DFT results

Formula	Space group	Case	observed	Theory	Remark	Result
InCd₂AgSe₂S₂	#42	-	-	DFT (PBEsol)	-	lowest q = 0 optical phonon frequency ν_opt (minus sign if imaginary) 37.17 1/cm
AlPdMg₅	#123	-	-	r2SCAN meta-GGA	-	Bader partial charge averaged over Mg sites 1.42 e; Bader partial charge averaged over Pd sites -3.95 e; Bader partial charge averaged over Al sites -3.14 e
NaOsAsO6	C2	-	-	r2SCAN meta-GGA	-	electric field gradient Vzz at As 3.56 ×10²¹ V/m²; EFG asymmetry (As) 0.66; abs(CQ) for As 26.8 MHz; highest nuclear quadrupole resonance frequency of arsenic 14.3 MHz
PaBaTl₂Cl₈	#47	-	-	HSE06 hybrid DFT	-	calculated Eg^dir 3.12 eV
Ta2W	P-3m1	-	-	r2SCAN meta-GGA	-	DOS at EF 0.95 per eV per atom
Sc5IrAg4	P4/mmm	-	-	r2SCAN meta-GGA	-	calculated energy gap 0.0 eV
Ti3NbIr2	P4mm	-	-	r2SCAN meta-GGA	-	magnetization M 0.0 μB/atom
HfNbP₃O₁₂	#161	conduction-band electrons	-	r2SCAN+SOC	-	Seebeck coefficient (1e+18 cm⁻³ doping, 300 K) -721 μV/K; Seebeck coefficient (1e+19 cm⁻³ doping, 300 K) -522 μV/K; Seebeck coefficient (1e+20 cm⁻³ doping, 300 K) -324 μV/K; Seebeck coefficient (1e+21 cm⁻³ doping, 300 K) -120 μV/K
Ag₂SiSe₃	#14	neutral Ag vacancy (VAg)	-	r2SCAN meta-GGA	-	change in total cell magnetization due to one vacancy 0.00 Bohr magnetons
La₂S₃	#164	-	La2S3 (Pnma): volume 25.78 Å³/atom (diffraction)	r2SCAN meta-GGA	-	cell volume per atom 27 Å³ per atom
Ta₂Si(101) [I4/mcm]/Bi₂O₂S(110) [Pnnm] stack	-	-	-	r2SCAN+rVV10	-	shortest interfacial contact distance 1.76 Å
V₂BaO₆	#162	-	-	r2SCAN+SOC	-	undoped conductivity σ along lattice vector a divided by scattering time τ at 900 K 0.00017 ×10¹⁸ per Ω m s; c-axis electrical conductivity per relaxation time σ/τ of the undoped material at 900 K 6e-05 ×10¹⁸ per Ω m s
Al₄Ba₂Ge₃Si	#115	-	-	r2SCAN meta-GGA	-	position of the reflectivity dip 660 nm; reflectivity at the dip wavelength 51 %
6H-AlCaSi	-	-	-	r2SCAN meta-GGA	-	ε1 at 633 nm 5.0; imaginary part of the dielectric constant at a wavelength of 633 nm 9.6
PtSnNbTe₆	#146	-	-	r2SCAN+rVV10	doubtful	D(E) averaged from about 0.2 eV below to about 0.2 eV above EF 0.455 states/eV per atom
CdTe(110) contacted by ErSi	-	-	-	r2SCAN meta-GGA	-	γ_int 0.01 J m⁻²
K3SbS2Se2	Fmm2	-	-	r2SCAN meta-GGA	-	cell volume per atom 31 Å³ per atom
PbTlCs	#8	-	-	r2SCAN meta-GGA	-	5p orbital population per Cs atom (occupied states) 5.9; centroid of the occupied Cs 5p PDOS (EF = 0) -10.28 eV; 6s orbital population per Tl atom (occupied states) 1.6; centroid of the occupied Tl 6s PDOS (EF = 0) -5.89 eV; 6p orbital population per Tl atom (occupied states) 1.7; centroid of the occupied Tl 6p PDOS (EF = 0) -2.31 eV
Bi₃TeI₃F₄	#156	-	-	r2SCAN+rVV10	-	cell volume per atom 28 Å³ per atom
SnCdCu₂TeSe₃	#8	H interstitial (Hᵢ)	-	HSE06 hybrid DFT	-	(1+/0) charge transition level above the VBM 0.60 eV; (1+/0) charge transition level below the CBM 0.00 eV
SmNaP₂S₆	#14	-	-	r2SCAN0	4f levels left out	calculated energy gap 4.8 eV
Zn₃Cd₃Se₅Te	#156	-	-	Stillinger-Weber (force field)	-	cell volume per atom 26 Å³ per atom
Ba4Rh2Ag5	P2/m	-	-	r2SCAN meta-GGA	-	shortest Rh–Rh bond length 2.54 Å; NN Rh–Ag separation 2.75 Å; shortest Ag–Ag bond length 2.91 Å; NN Ba–Rh separation 3.21 Å
ZnO(0001) contacted by PtCoO₂	-	-	-	r2SCAN with HSE06 band edges	this method failed its lab check	electron injection barrier 1.31 eV; hole injection barrier 1.19 eV
YB₃O₆	#72	-	-	r2SCAN meta-GGA	-	m*_DOS (electrons) 1.1 m₀; effective DOS Nc (T = 300 K) 2.8e+19 per cm³; energy difference between the first and second conduction bands 0.51 eV; hole effective mass mp* 2.5 m₀; hole DOS mass mdh 4.2 m₀; effective density of states in the valence band at 300 K 2.2e+20 per cm³
Ca3AlN3	P21/c	Ca vacancy, site 4e at 0.35 0.72 0.8	-	HSE06 hybrid DFT	-	(1-/2-) charge transition level above the VBM 0.78 eV; (1-/2-) charge transition level below the CBM 2.86 eV
NiRu	#129	-	-	PBEsol+DMFT	-	largest screened d-shell local moment in the paramagnetic phase 0.159 Bohr magnetons; maximum equal-time d-shell moment 1.587 Bohr magnetons; quasiparticle mass enhancement factor m*/mb 1.508
AgTe₂O₆	#162	-	-	r2SCAN meta-GGA	-	small-sphere absorption in water over the 400–700 nm range 7.0 μm²/μm³; small-sphere absorption in water over the 700–1350 nm range 11 μm²/μm³
Cu₄Ni₂La	#139	-	-	r2SCAN meta-GGA	-	position of the reflectivity dip 480 nm; reflectivity at the dip wavelength 48 %
Sc3Al3C	Fd-3m	-	-	r2SCAN meta-GGA	-	partial DOS of Sc 3d states at EF per eV and Sc atom 0.81; partial DOS of Al 3p states at EF per eV and Al atom 0.35; partial DOS of C 2p states at EF per eV and C atom 0.19
AlInNi₂Pt₂Ti₂	#115	+1% uniaxial strain along [001], other dimensions held	-	DFT (PBEsol)	-	D(E) averaged from about 0.2 eV below to about 0.2 eV above EF 0.813 states/eV per atom; energy relative to the unstrained structure 0.985 meV per atom; axial stress under uniaxial loading (tensile positive) 2.095 GPa
spinel CdAl2S4	Fd-3m	-	-	r2SCAN shifted to the HSE06 gap	-	direct absorption edge (α = 10 μm⁻¹) 4.54 eV; 589 nm absorption coefficient due to k-conserving transitions 0.00 per μm; ideal solar cell efficiency η (thickness L = 0.5 μm, direct absorption) 0.8 %